{"formula": "TiNb₂Cu", "sg": "P4mm, No. 99", "xc": "DFT-r2SCAN", "formation energy relative to the convex hull [meV per atom]": 103, "E_coh [eV/atom]": 5.33, "DOS at the Fermi level [per eV per atom]": 0.91, "Sommerfeld constant without mass enhancement [mJ/(mol K²)]": 8.56, "D_calc [g cm⁻³]": 7.63}
{"formula": "LaPd₄Bi₄", "sg": "I4/m, No. 87", "xc": "r2SCAN+rVV10", "formation energy relative to the convex hull [meV per atom]": 95, "E_coh [eV/atom]": 4.05, "DOS at the Fermi level [per eV per atom]": 0.49, "Sommerfeld constant without mass enhancement [mJ/(mol K²)]": 10.44, "D_calc [g cm⁻³]": 10.38, "formation energy per atom including spin-orbit coupling [eV/atom]": -0.438}
{"formula": "Zr₂Rh₅Ge", "sg": "Pbam, No. 55", "xc": "DFT-r2SCAN", "formation energy relative to the convex hull [meV per atom]": 0.0, "E_coh [eV/atom]": 6.21, "DOS at the Fermi level [per eV per atom]": 0.45, "Sommerfeld constant without mass enhancement [mJ/(mol K²)]": 8.48, "D_calc [g cm⁻³]": 10.47}
{"formula": "Ti₅Fe₄In", "sg": "P4/mmm, No. 123", "xc": "DFT-r2SCAN", "formation energy relative to the convex hull [meV per atom]": 29, "E_coh [eV/atom]": 4.65, "DOS at the Fermi level [per eV per atom]": 0.71, "Sommerfeld constant without mass enhancement [mJ/(mol K²)]": 16.7, "D_calc [g cm⁻³]": 6.52}
{"formula": "SrPd2B2C", "sg": "I4/mmm", "xc": "DFT-r2SCAN", "formation energy relative to the convex hull [meV per atom]": 49, "E_coh [eV/atom]": 5.43, "DOS at the Fermi level [per eV per atom]": 0.25, "Sommerfeld constant without mass enhancement [mJ/(mol K²)]": 3.54, "D_calc [g cm⁻³]": 6.89}
{"formula": "Mn₃Ni₁₂Si", "sg": "P4/mmm, No. 123", "xc": "DFT-r2SCAN", "formation energy relative to the convex hull [meV per atom]": 4, "E_coh [eV/atom]": 4.64, "DOS at the Fermi level [per eV per atom]": 0.52, "Sommerfeld constant without mass enhancement [mJ/(mol K²)]": 19.8, "D_calc [g cm⁻³]": 8.47}
{"formula": "FeNi", "sg": "P-3m1", "xc": "DFT-r2SCAN", "formation energy relative to the convex hull [meV per atom]": 127, "E_coh [eV/atom]": 4.64, "DOS at the Fermi level [per eV per atom]": 0.82, "Sommerfeld constant without mass enhancement [mJ/(mol K²)]": 3.84, "D_calc [g cm⁻³]": 8.49, "experimental value": "FeNi (tetrataenite, P4/mmm): density = 8.28 g/cm³"}
{"formula": "Sc₄BiS₂", "sg": "Cmcm, No. 63", "xc": "DFT-r2SCAN", "formation energy relative to the convex hull [meV per atom]": 9, "E_coh [eV/atom]": 4.96, "DOS at the Fermi level [per eV per atom]": 0.38, "Sommerfeld constant without mass enhancement [mJ/(mol K²)]": 6.23, "D_calc [g cm⁻³]": 5.15, "formation energy per atom including spin-orbit coupling [eV/atom]": -1.477}
{"formula": "Sc₆Pd₂S", "sg": "P2₁/c, No. 14", "xc": "DFT-r2SCAN", "formation energy relative to the convex hull [meV per atom]": 77, "E_coh [eV/atom]": 4.76, "DOS at the Fermi level [per eV per atom]": 0.94, "Sommerfeld constant without mass enhancement [mJ/(mol K²)]": 19.89, "D_calc [g cm⁻³]": 4.49}
{"formula": "Sc₁₄MgZr", "sg": "Amm2, No. 38", "xc": "DFT-r2SCAN", "formation energy relative to the convex hull [meV per atom]": 67, "E_coh [eV/atom]": 3.93, "DOS at the Fermi level [per eV per atom]": 0.89, "Sommerfeld constant without mass enhancement [mJ/(mol K²)]": 33.6, "D_calc [g cm⁻³]": 3.14}
{"formula": "pyrite-type PtBi₂", "xc": "r2SCAN+rVV10", "formation energy relative to the convex hull [meV per atom]": 7, "E_coh [eV/atom]": 4.01, "DOS at the Fermi level [per eV per atom]": 0.27, "Sommerfeld constant without mass enhancement [mJ/(mol K²)]": 1.89, "D_calc [g cm⁻³]": 13.34, "formation energy per atom including spin-orbit coupling [eV/atom]": -0.190, "experimental value": "Sommerfeld coefficient = 2.001 mJ/(mol K²) (by relaxation calorimetry, on a single crystal), density = 13.526 g/cm³ (pyrite, 298 K)"}
{"formula": "Ce₅YN₆", "sg": "C2/m, No. 12", "xc": "DFT-r2SCAN", "formation energy relative to the convex hull [meV per atom]": 12, "E_coh [eV/atom]": 6.12, "DOS at the Fermi level [per eV per atom]": 0.87, "Sommerfeld constant without mass enhancement [mJ/(mol K²)]": 24.7, "D_calc [g cm⁻³]": 7.52}
{"formula": "LaCoNi2", "sg": "R-3m", "xc": "DFT-r2SCAN", "formation energy relative to the convex hull [meV per atom]": 42, "E_coh [eV/atom]": 4.66, "DOS at the Fermi level [per eV per atom]": 0.63, "Sommerfeld constant without mass enhancement [mJ/(mol K²)]": 5.92, "D_calc [g cm⁻³]": 7.43}
{"formula": "Sc₅NiAg₄", "sg": "P4/mmm, No. 123", "xc": "DFT-r2SCAN", "formation energy relative to the convex hull [meV per atom]": 11, "E_coh [eV/atom]": 3.92, "DOS at the Fermi level [per eV per atom]": 0.70, "Sommerfeld constant without mass enhancement [mJ/(mol K²)]": 16.6, "D_calc [g cm⁻³]": 6.24}
{"formula": "Cu₁₃P₂", "sg": "P1̄, No. 2", "xc": "DFT-r2SCAN", "formation energy relative to the convex hull [meV per atom]": 66, "E_coh [eV/atom]": 3.81, "DOS at the Fermi level [per eV per atom]": 0.23, "Sommerfeld constant without mass enhancement [mJ/(mol K²)]": 8.0, "D_calc [g cm⁻³]": 8.25}
{"formula": "YMgAu₂Ga₂", "sg": "P3̄m1, No. 164", "xc": "DFT-r2SCAN", "formation energy relative to the convex hull [meV per atom]": 7, "E_coh [eV/atom]": 3.74, "DOS at the Fermi level [per eV per atom]": 0.44, "Sommerfeld constant without mass enhancement [mJ/(mol K²)]": 6.24, "D_calc [g cm⁻³]": 9.30, "formation energy per atom including spin-orbit coupling [eV/atom]": -0.706}
{"formula": "MgNbZnIn", "sg": "Pmmm, No. 47", "xc": "DFT-r2SCAN", "formation energy relative to the convex hull [meV per atom]": 71, "E_coh [eV/atom]": 3.10, "DOS at the Fermi level [per eV per atom]": 0.30, "Sommerfeld constant without mass enhancement [mJ/(mol K²)]": 2.80, "D_calc [g cm⁻³]": 6.88}
{"formula": "Li3Ir2Ga3", "sg": "R3m", "xc": "DFT-r2SCAN", "formation energy relative to the convex hull [meV per atom]": 0.0, "E_coh [eV/atom]": 3.97, "DOS at the Fermi level [per eV per atom]": 0.30, "Sommerfeld constant without mass enhancement [mJ/(mol K²)]": 5.60, "D_calc [g cm⁻³]": 9.45, "formation energy per atom including spin-orbit coupling [eV/atom]": -0.522}
{"formula": "Ba₂RhGa₂", "sg": "C2/m, No. 12", "xc": "DFT-r2SCAN", "formation energy relative to the convex hull [meV per atom]": 84, "E_coh [eV/atom]": 3.54, "DOS at the Fermi level [per eV per atom]": 0.62, "Sommerfeld constant without mass enhancement [mJ/(mol K²)]": 7.30, "D_calc [g cm⁻³]": 5.96}
{"formula": "ScSbTe", "sg": "I4/mmm", "xc": "r2SCAN+rVV10", "formation energy relative to the convex hull [meV per atom]": 83, "E_coh [eV/atom]": 4.14, "DOS at the Fermi level [per eV per atom]": 0.11, "Sommerfeld constant without mass enhancement [mJ/(mol K²)]": 0.78, "D_calc [g cm⁻³]": 6.41, "formation energy per atom including spin-orbit coupling [eV/atom]": -0.966}
{"formula": "Y6Bi5Te", "sg": "C2/m", "xc": "r2SCAN+rVV10", "formation energy relative to the convex hull [meV per atom]": 0.0, "E_coh [eV/atom]": 4.68, "DOS at the Fermi level [per eV per atom]": 0.21, "Sommerfeld constant without mass enhancement [mJ/(mol K²)]": 5.8, "D_calc [g cm⁻³]": 7.67, "formation energy per atom including spin-orbit coupling [eV/atom]": -1.214}
{"formula": "CrPd14Sn", "sg": "P4/mmm", "xc": "DFT-r2SCAN", "formation energy relative to the convex hull [meV per atom]": 16, "E_coh [eV/atom]": 4.17, "DOS at the Fermi level [per eV per atom]": 1.26, "Sommerfeld constant without mass enhancement [mJ/(mol K²)]": 47.5, "D_calc [g cm⁻³]": 11.38, "formation energy per atom including spin-orbit coupling [eV/atom]": -0.163}
{"formula": "HfZrMnIr", "sg": "F4̄3m, No. 216", "xc": "DFT-r2SCAN", "formation energy relative to the convex hull [meV per atom]": 94, "E_coh [eV/atom]": 6.15, "DOS at the Fermi level [per eV per atom]": 0.19, "Sommerfeld constant without mass enhancement [mJ/(mol K²)]": 1.76, "D_calc [g cm⁻³]": 12.83, "formation energy per atom including spin-orbit coupling [eV/atom]": -0.554}
{"formula": "Rb₂AgCrSe₄", "sg": "Fddd, No. 70", "xc": "r2SCAN+rVV10", "formation energy relative to the convex hull [meV per atom]": 96, "E_coh [eV/atom]": 3.22, "DOS at the Fermi level [per eV per atom]": 0.43, "Sommerfeld constant without mass enhancement [mJ/(mol K²)]": 8.08, "D_calc [g cm⁻³]": 4.51}